Simulation summary

* C14H15NO (P-1): r2SCAN+rVV10 nearest neighbours (C–H) 1.08 Å, nearest neighbours (C–C) 1.35 Å, nearest neighbours (C–O) 1.38 Å, nearest neighbours (C–N) 1.45 Å
* joegoldsteinite (Cr2MnS4): r2SCAN meta-GGA energy above hull 0.0 meV/atom, cohesive energy 4.25 eV/atom, density 3.70 g/cm³
* RuGe (Pnma): MN15-L computed band gap 0.0 eV [observed: RuGe (B20 cubic, P213): band gap 0.15 eV (ceramic, electrical resistivity)]
* PdIn (Pm-3m): r2SCAN meta-GGA density of states within about 0.2 eV of the Fermi level 0.310 states/eV per atom, mean Fermi velocity 11.15 10⁵ m/s
* SnY2LaN (P4/mmm): r2SCAN meta-GGA unscreened plasma energy of free electrons 4.14 eV, least unscreened plasma energy over polarisations 4.04 eV, lowest plasmon 12.65 eV, sunlight absorbed by an opaque piece 52 %, daylight through a 10 nm film 43 %, width of hyperbolic range 0.00 eV
* ZrHfO4 (Pc), Si_{Hf}, chemically ordered alloy: PBE0 (remark: some electrons of Si_Hf(-2) may be the host's own) transition level above valence band (-1/-2) 5.36 eV
* low quartz (SiO2), H_{i}, under the most favorable growth conditions for the defect: r2SCAN with HSE06 band edges formation energy with Fermi level at valence band top (charge +1) -1.95 eV, formation energy with Fermi level at valence band top (charge 0) 3.35 eV, formation energy with Fermi level at valence band top (charge -1) 8.12 eV
* RhCoLa4 (C2/m): r2SCAN meta-GGA magnetisation 0.037 T
* SnGe4Te4Se (R3m): r2SCAN+rVV10 lattice thermal conductivity along a at 300 K by the Boltzmann equation in r2SCAN 2.94 W/(m K), lattice thermal conductivity along b at 300 K by the Boltzmann equation in r2SCAN 2.94 W/(m K), lattice thermal conductivity along c at 300 K by the Boltzmann equation in r2SCAN 1.51 W/(m K), free path beyond which half of the heat is carried at 300 K by the Boltzmann equation in r2SCAN 10.2 nm, mean lattice thermal conductivity with one isotope of each element at 300 K by the Boltzmann equation in r2SCAN 2.51 W/(m K), share of the heat-carrying phonons' scattering that is by four-phonon collisions at 300 K by the Boltzmann equation in r2SCAN 14.2 %
* Y12Cu6Bi (Im-3): r2SCAN meta-GGA net magnetic moment 0.1 μB per atom
* KNaCaSn (F-43m): HSE06 hybrid DFT computed least direct gap 1.48 eV, computed band gap with spin-orbit coupling 0.99 eV, computed least direct gap with spin-orbit coupling 1.38 eV
* Ni5Nb (F-43m): HSE06 hybrid DFT density of states within about 0.2 eV of the Fermi level 0.399 states/eV per atom